First-principles data

When S1 Se2 Sr3 in #164 (at 300 K) is calculated with r2SCAN+rVV10, the phonon frequency below which 50% of the heat is carried for a grain size of 100 nm is 79 cm⁻¹ and the phonon frequency below which 90% of the heat is carried for a grain size of 100 nm is 125 cm⁻¹.
When Ag1 Bi2 Se4 in #12 is calculated with r2SCAN+rVV10, the ε2^inter(0.5 eV) is 21, the ε2^inter(0.75 eV) is 11, the ε2^inter(1 eV) is 7.3, the ε2^inter(1.25 eV) is 5.4, the ε2^inter(1.5 eV) is 6.6 and the ε2^inter(2 eV) is 6.5.
We ran PBEsol on F4 Na1 Sc1 in #123 and found that its bulk modulus K is 84 GPa.
When a dilute solid solution of zirconium in D022 titanium trialuminide in #139 is calculated with r2SCAN (remark: it replaces Ti), the solution energy at the solubility limit is 0.30 eV and the solute-induced volume change is 7.5 Å³ per solute atom.
When Cl12 Fe3 Sr1 in #161 is calculated with r2SCAN+U+rVV10, the on-site magnetic moment m_Fe is 3.81 μ_B.
When Ni2 Sc5 Y2 in #64 is calculated with r2SCAN, the magnetic moment per atom is 0.24 Bohr magnetons per atom.
We ran r2SCAN on Ca2 Fe1 Ir3 Si4 in #115 and found that its cell volume per atom is 16.6 Å3/atom.
We ran HSE12s on Al3 C3 Sc1 in #194 and found that its cell volume per atom is 11.5 Å3/atom. Experiment gives it a volume of 11.68 Å³/atom (diffraction).
When PZT 50/50 (Pb₂ZrTiO₆) in #8 (-4.5% biaxial strain in the (010) plane) is calculated with optB88-vdW, the cell volume per atom is 13.1 Å3/atom.
We ran r2SCAN on Co3 Ta4 in #191 and found that its wavelength of the reflectance dip is 570 nm and its reflectivity at the bottom of the spectral dip is 58 %.
We ran r2SCAN+rVV10 on As1 In1 Se1 Zn1 in #160 (at 300 K) and found that its 50% thermal conductivity accumulation frequency is 39 cm⁻¹ and its 90% thermal conductivity accumulation frequency is 77 cm⁻¹.
When Al1 N3 Sc2 in #139 is calculated with HSE06, the lowest optical phonon frequency at Γ (imaginary shown as negative) is 59.54 cm⁻¹.
When Nb2As4O15 in P21 is calculated with r2SCAN, the theoretical band gap is 4.17 eV.
We ran r2SCAN on Nb1 Sb1 Sc1 in #139 and found that its R(450 nm) is 43 %, its R(550 nm) is 53 %, its R(633 nm) is 56 % and its R(650 nm) is 57 %.
We ran HSE06+SOC on B2 C2 Y1 in #127 and found that its Seebeck coefficient at zero doping and T = 300 K is -4 uV/K, its Seebeck coefficient at zero doping and T = 600 K is -9 uV/K and its Seebeck coefficient at zero doping and T = 900 K is -12 uV/K.
We ran r2SCAN+rVV10 on Bi2 Ca1 Cs2 Sr1 in #115 and found that its theoretical direct band gap with SOC is 1.08 eV.
When Cd1 Cs2 S2 in #72 (-0.8% biaxial strain in the (010) plane) is calculated with MACE-MPA-0 (machine-learned potential), the cell volume per atom is 35.7 Å3/atom.
When LaIn3S6 in P21/m is calculated with r2SCAN, the B/G ratio is 2.43, the speed of longitudinal sound waves is 4.60 km/s, the transverse elastic wave velocity vt is 2.37 km/s, the mean acoustic wave velocity is 2.66 km/s, the Debye temperature θD is 280 K and the κL,min is 0.65 W m-1 K-1.
When a sheet of TiP2O6F2 in P-3m1 (2 layers) is calculated with HSE06+D3, the energy of cleavage is 0.20 J/m².
When Lu3 O7 Ta1 in #2 is calculated with r2SCAN, the E_f is -3.67 eV atom⁻¹.
We ran rev-vdW-DF2 on Al2 B1 N1 P2 in #8 and found that its reciprocal of the direction-averaged inverse hole effective mass is 0.393 m_0.
When C₁₁H₁₉NO₆ in #2 is calculated with r2SCAN+rVV10, the electron effective mass mn* (density of states) is 14 m_0, the effective conduction band density of states (300 K) is 1.3e+21 per cm³, the ΔE to next CB is 0.08 eV, the hole effective mass mp* is 6.7 m_0, the mh* (DOS) is 14 m_0 and the effective density of states at the valence band edge at 300 K is 1.3e+21 per cm³.
When Nb1 O8 Sc2 Ta1 in #30 (at 12 GPa) is calculated with r2SCAN (remark: doubtful), the reciprocal of the direction-averaged inverse hole effective mass is 0.911 m_0.
We ran r2SCAN on the 119Sn Mössbauer spectrum of HfZr2Sn in P4/mmm and found that its Sn Mössbauer shift δ (w.r.t. CaSnO₃ or SnO₂) is 1.43 mm/s, its electric quadrupole splitting at the tin nucleus is 0.14 mm/s, its Vzz at the Sn nucleus is -1.66 ×10²¹ V/m² and its (Vxx − Vyy)/Vzz at the Sn site is 0.00.